Computed values

| Crystal | Space group | Theory | Result | experiment |
|---|---|---|---|---|
| PtGeS2Se | No. 12 | rVV10 | lattice constant a 14.69 Å; lattice constant b 3.593 Å; lattice constant c 9.393 Å; density 5.842 g/cm³; mean distance to the nearest neighbour 2.339 Å; β of the conventional cell 109.6 ° | - |
| RuPS | P21/c | DFT (PBEsol) | lattice constant a 5.704 Å; lattice constant b 5.732 Å; lattice constant c 5.775 Å; density 6.178 g/cm³; mean distance to the nearest neighbour 2.259 Å; β of the conventional cell 110.9 ° | density = 6.04 g/cm³ (arsenopyrite type, 298 K, X-ray density) |
| wurtzite-stannite Cu2CdGeS4 | Pmn21 | BEEF-vdW | lattice constant a 7.829 Å; lattice constant b 6.666 Å; lattice constant c 6.402 Å | a = 7.692, b = 6.555, c = 6.299 Å (diffraction, on the paper's own axes) |
| SeO2 | P42/mbc | rev-vdW-DF2 | lattice constant a 8.332 Å; lattice constant c 5.129 Å | a = 8.35 Å (tetragonal) |
| HgZnSe2 | R3m | HSE06 hybrid DFT | lattice constant a 4.194 Å; lattice constant c 20.67 Å; density 6.707 g/cm³; mean distance to the nearest neighbour 2.522 Å | - |
| wurtzite CuH | - | AM05 | lattice constant a 2.820 Å; lattice constant c 4.476 Å | a = 2.899, c = 4.623 Å (wurtzite) |
| La2AgGa2 | No. 12 | DFT (PBEsol) | lattice constant a 10.77 Å; lattice constant b 4.650 Å; lattice constant c 10.98 Å | - |
| ordered Ga0.75Al0.25P0.25Sb0.75 | No. 160 | r2SCAN meta-GGA | lattice constant a 4.237 Å; lattice constant c 41.42 Å; density 4.892 g/cm³; mean distance to the nearest neighbour 2.546 Å | - |